compound	space group	system	theory	remark	V/N [Å³ per atom]	experiment
VSn2S6	C2/m	-	rVV10	-	22.0	-
Ba2N2Cl	C2/c	-	PBEsol	-	22.6	-
Co3Al2Si	P-3m1	-	r2SCAN	-	11.0	-
BiSbV2O8	P2	+1.5% equibiaxial strain in (100)	BEEF-vdW	-	18.3	-
MgMn3Hg2Te6 (magnesium manganese mercury telluride)	C2	-	HSE06	-	33.7	-
K2S5	P212121	-	r2SCAN+rVV10	-	25.4	volume 26.66 Å³/atom (diffraction)
CuCoP2O8	P2_1/m	-	r2SCAN+U	-	11.9	-
ordered V2W0.5Mo0.5	F-43m	-	r2SCAN	-	14.1	-
MgSnF6 (magnesium hexafluorostannate)	R-3	-	r2SCAN	-	13.4	-
Er2H2IBr3	P3m1	-	r2SCAN+rVV10	-	22.5	-
intermetallic TiAuAl2	P4/mmm	-	r2SCAN	-	15.7	-
intermetallic NbPt	Amm2	under uniaxial strain of +0.5% in the [001] direction	PET-MAD-S 1.6 (machine-learned potential)	-	16.7	-
BeHg3STe3	Pmm2	-	PET-OMAD-S (machine-learned potential)	-	28.2	-
Ca3Cu2Zn2As4 (calcium copper zinc arsenide)	P-3m1	-	r2SCAN	-	20.3	-
intermetallic Y2NiZn	Fm-3m	-	PBEsol	-	20.1	-
GaV4S8 (gallium vanadium sulfide)	F-43m	-	r2SCAN	-	17.6	volume 17.34 Å³/atom (diffraction)
La4Se7S	P1	-	r2SCAN+rVV10	-	25.5	-
La8Au2C (lanthanum gold carbide)	C2/m	-	r2SCAN	-	32.3	-
MoTiSi2C4	P3m1	P = 8 GPa	r2SCAN	-	11.3	-
pyrite-type ruthenium disulphide	Pa-3	-	rev-vdW-DF2	-	14.9	volume 14.72 Å³/atom (diffraction)
Ba2CdO3 (barium cadmium oxide)	Cmc2_1	-	r2SCAN	-	20.0	-
intermetallic Nb2VMn3	P6_3/mmc	parallel spins	rVV10	doubtful	14.0	-
RbPbCl3 (rubidium lead trichloride)	Cm	-	r2SCAN+rVV10	-	33.0	-
intermetallic Sc2Pd3Zn2	C2/m	-	r2SCAN	-	16.6	-